compound  symmetry  system  theory  remark  result  measured
Co1 Mn2 Mo1  Fm-3m, cubic  -  DFT-r2SCAN  -  perceptual lightness L* 80; CIELAB a* 2; b* (CIELAB color) -2; CIE 1976 a,b chroma 3  -
Nb1 O6 Sc1 Sn1  P42nm, tetragonal  -  DFT-r2SCAN  -  principal EFG component V_zz at the Nb site 5.32 ×10²¹ V/m²; Nb-site field-gradient asymmetry parameter 0.89; absolute value of the nuclear quadrupole coupling constant of niobium 41.2 MHz; frequency of the uppermost Nb NQR line 6.40 MHz  -
Ge1 N5 Nb1 Y2  Cmc21, orthorhombic  -  DFT-r2SCAN  -  ∂E_g/∂p -1.0 meV/GPa; calculated dE_g/d ln V 0.17 eV; calculated slope of the minimum direct gap vs. ln(V/V_0) 0.28 eV; bulk modulus −V(∂P/∂V) 170 GPa  -
As2 Ba1 Ge6 In2  P-3m1, trigonal  (0001) facet  DFT-r2SCAN  -  surface energy σ 0.86 J/m^2  -
Au1 Ca1 Cu1 Ge2  I-4m2, tetragonal  (100) facet, 4.2 Å thick layer  r2SCAN+SOC  doubtful: it includes the strain energy of another functional's geometry  surface energy σ 0.90 J/m^2  -
Pt2 Sc1 Y2  P4/mbm, tetragonal  -  DFT-r2SCAN  -  Drude plasma energy ħΩ_p 2.53 eV; rms band velocity at the Fermi level 3.23 ×10⁵ m/s; ρ_0 × λ 26.9 ×10⁻¹⁶ Ω m²; minimum plasma frequency 2.28 eV; plasma frequency along the direction where it is highest 2.97 eV; electrical resistivity times electron mean free path (ρ·λ) for transport along the best axis 18.1 ×10⁻¹⁶ Ω m²  -
C3 Fe1 Sc3  Cmcm, orthorhombic  -  DFT-r2SCAN  -  maximum spin moment within an atomic sphere 1.48 Bohr magnetons  -
Er1 Pt1 Sb1  F-43m, cubic  (100) facet, Pt termination above ErSb, from the bulk band edges  DFT-r2SCAN  4f levels left out  CBM depth below vacuum 3.82 eV  -
shandite-type Co3InSnS2  -  interstitial H  r2SCAN with HSE06 band edges  -  transition level ε(+/0) measured from the VBM 0.41 eV; transition level ε(+/0) measured down from the CBM 0.31 eV  -
Br1 Cl1 H1 La1  R3m, rhombohedral  -  r2SCAN+rVV10  -  effective mass of holes in the a–b plane 2.1 m_e; effective mass of holes in the c direction 5.0 m_e  -
Pt1 W3  Pm-3n, cubic  -  DFT-HSE06  -  DOS near E_F (about ±0.2 eV) 0.671 states/eV per atom  -
roquesite (copper indium sulfide)  -  ε_biax = +3% in the (001) plane  PET-MAD-S 1.6 (machine-learned potential)  -  lowest zone-center optical phonon frequency (negative if imaginary) 68.68 1/cm  -
N3 Sc2 Zr1  P-3m1, trigonal  -  DFT-r2SCAN  -  E_form -2.13 eV/atom  -
FeSi  P21/c  -  DFT-r2SCAN  -  shear modulus G 119 GPa; Young's modulus 296 GPa; Poisson ratio 0.24; volumetric mass density 6.36 g/cm3; bulk modulus −V(∂P/∂V) 187 GPa; universal anisotropic index 0.24  FeSi (P213): shear modulus 116.5 GPa (ultrasonic interferometry with synchrotron X-rays), Young's modulus 312 GPa (polycrystal, 273 K, flexural resonance), density 6.1 g/cm³ (300 K); FeSi (bcc-type cubic): bulk modulus 225 GPa (300 K)
Ag1 H6 K2 Rh1  P-3m1, trigonal  -  DFT-r2SCAN  -  average Bader charge of K 0.83 e; average Bader charge of Rh 0.13 e; average Bader charge of Ag 0.22 e; average Bader charge of H -0.33 e  -
Mg8 Pd4 Y1  I4/mmm, tetragonal  -  DFT-r2SCAN  -  E_form -0.49 eV/atom  -
La5Ag2Ga2  Cmce  -  DFT-r2SCAN  -  La 5d electron count per atom (filled states) 2.1; La 5d-band center vs. E_F (occupied states) -1.38 eV; La 4f electron count per atom (filled states) 0.1; La 4f-band center vs. E_F (occupied states) -1.13 eV; Ag 4d electron count per atom (filled states) 9.7; Ag 4d-band center vs. E_F (occupied states) -5.12 eV  -
Bi2 O5  C2/c, monoclinic  -  r2SCAN+rVV10  -  E_form -0.81 eV/atom  -
Cu1 Pt1 Rh1 Sn1  F-43m, cubic  -  DFT-r2SCAN  -  Rh 4d electron count per atom (filled states) 8.6; Rh 4d-band center vs. E_F (occupied states) -2.57 eV; Pt 5d electron count per atom (filled states) 9.1; Pt 5d-band center vs. E_F (occupied states) -3.95 eV; Cu 3d electron count per atom (filled states) 9.8; Cu 3d-band center vs. E_F (occupied states) -2.65 eV  -
MgTiRuIr  F-43m  -  DFT-r2SCAN  -  volume-specific absorption cross-section σ_abs/V of a small sphere in H₂O (400–700 nm) 8.7 μm²/μm³; volume-specific absorption cross-section σ_abs/V of a small sphere in H₂O (700–1350 nm) 7.0 μm²/μm³  -
Gd2 Mn3 S12 Sb4  P-1, triclinic  -  DFT-r2SCAN  -  mean atomic volume 22.0 A^3/atom  Gd2 Mn3 S12 Sb4 (C2/m): volume 22.04 Å³/atom (293 K, diffraction)
Al2 Co1 Ir2 Ni1 V2  P-4m2, tetragonal  -  DFT-r2SCAN  -  ε_2 at 0.5 eV excluding the intraband (Drude) term 27; ε_2 at 0.75 eV excluding the intraband (Drude) term 30; ε_2 at 1 eV excluding the intraband (Drude) term 34; ε_2 at 1.25 eV excluding the intraband (Drude) term 26; ε_2 at 1.5 eV excluding the intraband (Drude) term 15; ε_2 at 2 eV excluding the intraband (Drude) term 17  -
Fe2 Pd6 Sb1  Fmmm, orthorhombic  -  DFT-r2SCAN  -  average Bader charge of Fe 0.81 e; average Bader charge of Pd -0.37 e; average Bader charge of Sb 0.58 e  -
molybdenum diphosphide  Cmc21, orthorhombic  -  r2SCAN+D3(BJ)  -  mean atomic volume 14.5 A^3/atom  -
Ge2 Ho1 Pd2  I4/mmm, tetragonal  neutral Ge vacancy defect, Ge-rich regime  DFT-r2SCAN  -  E_f 1.80 eV  -
Pb2 Sr1 Te3  P-3m1, trigonal  (10-10) facet, 11.9 Å thick layer  DFT-PBEsol  -  CBM depth below vacuum 4.07 eV  -
In0.125Al0.8125Ga0.0625Sb/Al0.75Ga0.25Sb, (110) orientation, at the in-plane lattice constant of GaSb  -  -  HSE06 with spin–orbit coupling  -  conduction-band offset (Al0.75Ga0.25Sb minus In0.125Al0.8125Ga0.0625Sb) 0.077 eV; valence-band offset (In0.125Al0.8125Ga0.0625Sb minus Al0.75Ga0.25Sb) 0.031 eV; calculated bandgap of In0.125Al0.8125Ga0.0625Sb 1.232 eV; calculated bandgap of Al0.75Ga0.25Sb 1.339 eV  -
Cr1 F6 H8 N2 Na1  Fm-3m, cubic  -  r2SCAN+U shifted to the HSE06 gap  -  direct absorption edge (α = 10 μm⁻¹) 8.67 eV; direct-transition absorption coefficient α(589 nm) 0.00 per μm; ideal PCE at 0.5 μm absorber thickness (direct transitions only) 0.0 %  -
MnPt7  R-3m  -  DFT (LDA)  -  total magnetic moment per atom 0.00 μ_B/atom  -
Ag7 Ba2 In1  P-4m2, tetragonal  -  DFT-r2SCAN  -  ε_2 at 3 eV excluding the intraband (Drude) term 3.5; ε_2 at 5 eV excluding the intraband (Drude) term 4.4  -
Ca3 Ga1 Zn2  P4/mmm, tetragonal  -  DFT-r2SCAN  -  absolute value of the nuclear quadrupole coupling constant of gallium 11.6 MHz; frequency of the uppermost Ga NQR line 5.79 MHz  -
Cs4 O5 Te1  I4, tetragonal  -  DFT-HSE06  -  calculated minimum direct band gap 3.48 eV; calculated band gap including spin-orbit coupling 3.48 eV; calculated direct gap E_g,dir with spin-orbit coupling included 3.48 eV  -